Crystal & Space group & System & Functional & Remark & Result & observed \\
\hline
BaPbBO3Br & P3 & - & PBEsol & - & lowest optical-branch frequency at the BZ center (negative for an imaginary mode) 50.90 1/cm; average ε_∞ 3.460; long-wavelength refractive index n_∞ averaged over polarisation directions 1.860; birefringence (n_e − n_o) -0.022 & - \\
(11-20)-oriented Zn3Sr4F14 surface & P-62m & top layer F, then F and 2 Zn, from the bulk band edges & r²SCAN & - & surface ionisation energy 8.4 eV & - \\
Ba2HfS2Se2 & I4/mmm & - & PBEsol & doubtful & average electron effective mass 0.24 m_e & - \\
Zn2Ni5Si & I4/mmm & - & r²SCAN & - & interband imaginary permittivity ε″ at 3 eV 8.8; interband imaginary permittivity ε″ at 5 eV 11 & - \\
Na3Mn2Se4 & C2/c & - & HSE06 & - & calculated direct gap E_g^dir 0.78 eV & - \\
(24-1)-oriented WZn2O4 surface & C2/c & top layer a half layer of O, then Zn, ZnWO2, a half layer of O and 2 O & r²SCAN+U & - & half the trace of the surface stress tensor (tensile positive) 0.7 N/m & - \\
AcGaP2O8 & P-3 & - & r²SCAN & - & electric field gradient V_zz at Ga -1.51 ×10²¹ V/m²; asymmetry parameter η of the Ga EFG tensor 0.00; abs(C_Q) for Ga 6.25 MHz; max. NQR freq. (Ga) 3.13 MHz; electric field gradient V_zz at Ac -10.4 ×10²¹ V/m²; asymmetry parameter η of the Ac EFG tensor 0.00 & - \\
GaInTe & P3m1 & -2% uniaxial strain along [0001] & PBEsol & - & lowest optical-branch frequency at the BZ center (negative for an imaginary mode) 74.96 1/cm & - \\
alpha-quartz SiO2 & - & S-F pair (S_O–F_i) & HSE06 & - & transition level ε(+/0) measured from the VBM 2.30 eV; transition level ε(+/0) measured down from the CBM 5.48 eV; transition level ε(0/-) measured from the VBM 3.71 eV; transition level ε(0/-) measured down from the CBM 4.08 eV & - \\
SnK4O3 & Pbca & - & r²SCAN & - & average electron effective mass 1.20 m_e & - \\
Ti2O3 & Pbcn & - & r²SCAN+U & - & volume per atom 10 Å3/atom & Ti2O3 (R-3c): volume 10.53 Å³/atom (diffraction) \\
PtSrO3 & Cmcm & - & r²SCAN & - & closest Pt–O contact distance 2.03 Å; closest Sr–O contact distance 2.44 Å & - \\
Pt5HgP & P4/mmm & - & r²SCAN, from the Fermi surface & - & mean plasma energy ħω_p 4.39 eV & - \\
GaIr2Mg & P4/mmm & - & r²SCAN & - & Fermi-level DOS projected onto Ir 5d orbitals (per eV per Ir atom) 0.29; Fermi-level DOS projected onto Ga 4s orbitals (per eV per Ga atom) 0.017; Fermi-level DOS projected onto Ga 4p orbitals (per eV per Ga atom) 0.14 & - \\
Ru3Mn & Imm2 & - & r²SCAN & - & formation energy 0.0 eV atom⁻¹ & - \\
β-Ta2N & - & +2.4% uniaxial strain along [1-100], other dimensions held & HSE12 & - & average DOS within approximately ±0.2 eV of the Fermi level 0.246 states/eV per atom; E_strained − E_unstrained 11.88 meV atom⁻¹; stress along the uniaxial loading direction (positive for tension) 11.95 GPa & - \\
ordered Ba0.5Sr0.5CuGe3 & Amm2 & - & BEEF-vdW & - & average DOS within approximately ±0.4 eV of the Fermi level 0.280 states/eV per atom; alloy formation enthalpy from the I4mm parent compounds SrCuGe3 and BaCuGe3 1.714 meV atom⁻¹ & - \\
TiCo2Cu & Fm-3m & - & r²SCAN & - & closest Co–Cu contact distance 2.51 Å; closest Ti–Co contact distance 2.51 Å & - \\
CH3N3O2Se & P-1 & - & HSE06+D3(BJ) & doubtful: it includes the strain energy of another functional's geometry & formation energy 0.1 eV atom⁻¹ & - \\
CaAg4F6 & P1 & - & r²SCAN+SOC & The undoped crystal's own electrons and holes change the coefficient by 10 μV/K or more up to 10¹⁸ per cm³ at 600 K and up to 10¹⁹ at 900 K, and the second set's often at heavier doping and lower temperature too. Those values, of which some even have their sign reversed, hang on the gap, and on giving electrons and holes the same relaxation time. r2SCAN usually makes a gap too narrow. HSE06 gives these bands a gap of 2.35 eV; The holes are so heavy that they may hop rather than move in bands, which the calculation assumes & undoped Seebeck coefficient α at 600 K (scattering rate ∝ DOS) -828 uV/K; undoped Seebeck coefficient α at 900 K (scattering rate ∝ DOS) -543 uV/K & - \\
Ga2Ca5As6 & Pbam & Ge replacing As, site 4h at 0.02 0.41 0.5 & r²SCAN with HSE06 band edges & further charges may be stable & transition level ε(0/-) measured from the VBM 0.47 eV; transition level ε(0/-) measured down from the CBM 0.24 eV & - \\
CeLa2Rb2S6 & C2/m & - & r²SCAN+rVV10 & - & density of states effective mass for electrons 34 m_e; 300 K effective density of conduction-band states N_C 5.1e+21 cm⁻³; energy distance from the lowest conduction band to the next 0.14 eV; effective mass of holes 2.1 m_e; density-of-states mass m_d* for holes 3.0 m_e; VB effective density of states at 300 K 1.3e+20 cm⁻³ & - \\
Sr3Ga3Ge2TaO14 & P321 & (10-10) surface & r²SCAN & - & surface energy per unit area 1.0 J m⁻² & - \\
Bi4Hf & P4/mcc & - & r²SCAN+rVV10 & - & calculated band-gap energy (incl. SOC) 0.00 eV & - \\
eulytite (Bi4Si3O12) & - & - & HSE06, corrected for spin-orbit coupling & - & calculated E_gap 4.8 eV & optical gap 4.35 eV (single crystal, transmission cut-off wavelength) \\
TiInAgS3 & Cmcm & - & r²SCAN+SOC & - & energy separation of the spin-split valence bands 0.00 meV; linear-in-k valence-band spin-splitting parameter 0.00 eV Å; conduction-band spin splitting Δ_c 0.00 meV; coefficient α of the linear-in-k spin splitting in the conduction band 0.00 eV Å & - \\
Ge2O3 & R-3 & - & r²SCAN+rVV10 and r²SCAN & - & electron–LO-phonon coupling constant α_e 2.21; polaron binding energy for electrons 173 meV; conduction-band polaron mass 1.9 m_e; dimensionless Fröhlich hole–phonon coupling constant 1.66; hole polaron binding energy 130 meV; hole effective mass including the polaron correction 0.96 m_e & - \\
Al3Rh2V & P4/mmm & - & r²SCAN & - & shear modulus 93.6 GPa; Young's modulus E 237 GPa; Poisson's coefficient ν 0.27; calculated density 6.82 g/cm^3; B 170 GPa; universal elastic anisotropy (A_U) 0.73 & - \\
Sn3PtIr3CaSb9 & R3 & - & r²SCAN+rVV10 & - & total magnetic moment per atom 0.0 μB per atom & - \\
Sn3As2S6 & P-3 & electrons & HSE06+SOC & - & 300 K Seebeck coefficient when doped to 1e+18 carriers per cubic centimeter -627 uV/K; 300 K Seebeck coefficient when doped to 1e+19 carriers per cubic centimeter -430 uV/K; 300 K Seebeck coefficient when doped to 1e+20 carriers per cubic centimeter -241 uV/K; 300 K Seebeck coefficient when doped to 1e+21 carriers per cubic centimeter -87 uV/K & - \\
Au2PdLiO4 & C2/m & - & r²SCAN & - & electric field gradient V_zz at Li 0.06 ×10²¹ V/m²; asymmetry parameter η of the Li EFG tensor 0.02; abs(C_Q) for Li 0.058 MHz; max. NQR freq. (Li) 0.029 MHz & - \\
SnSrSe2 & Cm & holes & HSE06+SOC & - & 300 K Seebeck coefficient when doped to 1e+18 carriers per cubic centimeter 308 uV/K; 300 K Seebeck coefficient when doped to 1e+19 carriers per cubic centimeter 132 uV/K; 300 K Seebeck coefficient when doped to 1e+20 carriers per cubic centimeter 45 uV/K & - \\